First-principles data

Compound & Space group & Case & Functional & Result & measured \\
\hline
rhombohedral CrK₃MnO₈ & R3m & - & r²SCAN & peak center of the strongest Raman line 936 1/cm; % of total integrated Raman intensity in the dominant peak 28; Raman efficiency of the strongest peak 970 ×10⁻⁹ per cm per sr; total Raman scattering efficiency 3500 ×10⁻⁹ per cm per sr; average ion-clamped dielectric constant 3.05 & - \\
cubic cesium hexachlorogermanate (Cs₂GeCl₆) & Fm3̄m & O_Cl & r2SCAN+rVV10 with HSE06 band edges & ε(+1/0) − E_v 1.59 eV; E_c − ε(+1/0) 1.87 eV; ε(0/−1) − E_v 2.40 eV; E_c − ε(0/−1) 1.07 eV & - \\
body-centered cubic silver & - & - & EAM (force field) & atomic volume 17.2 Å³/atom & Ag (Fm-3m): volume = 16.87 Å³/atom (diffraction) \\
triclinic C₂H₁₄Mn₂N₂O₁₀P₂ & P1 & - & HSE & largest sphere-integrated Mn moment magnitude 4.22 μB & - \\
orthorhombic AlCuZr & Imma & - & r²SCAN & net magnetization 0.25 T; spin polarization at the Fermi level -3 % & - \\
orthorhombic Al₄S₇Zn & Pmn2₁ & - & HSE & computed minimum vertical gap between the valence and conduction bands 4.30 eV; computed E_gap with SO coupling 4.19 eV & - \\
TaMn4Zn & F-43m & - & r²SCAN & bulk elastic modulus 124 GPa & - \\
tetragonal Cl₂F₅Tl₃Zn₂ & I4/mmm & - & r2SCAN + SOC & SOC-induced valence-band spin splitting 0.00 meV; valence-band spin-splitting strength α_v 0.00 eV Å; spin splitting Δ_CB 0.00 meV; SOC-induced spin-splitting parameter α (conduction band) 0.00 eV Å & - \\